* 2Ha-tantalum(IV) selenide, uniaxial [11$\bar{2}$0] strain of -3%: HISS+SOC theoretical band gap E$_{g}$ 0.00 eV [measured: unstrained TaSe2 (P63/mmc): band gap = 0 eV (a metal, no gap)]
* lanthanum vanadium trioxide (LaVO$_{3}$) (No. 74): HSE06 (remark: doubtful) theoretical band gap E$_{g}$ 2.28 eV [measured: LaVO3 (Pnma): band gap = 1.1 eV (optical spectroscopy)]
* SrSbAsO$_{6}$ (No. 149), in the unit cell of BaSbAsO$_{6}$: DD-PBE0 theoretical band gap E$_{g}$ 6.08 eV
* CsMn(CO$_{3}$)$_{2}$ (No. 2): r²SCAN+U theoretical band gap E$_{g}$ 1.52 eV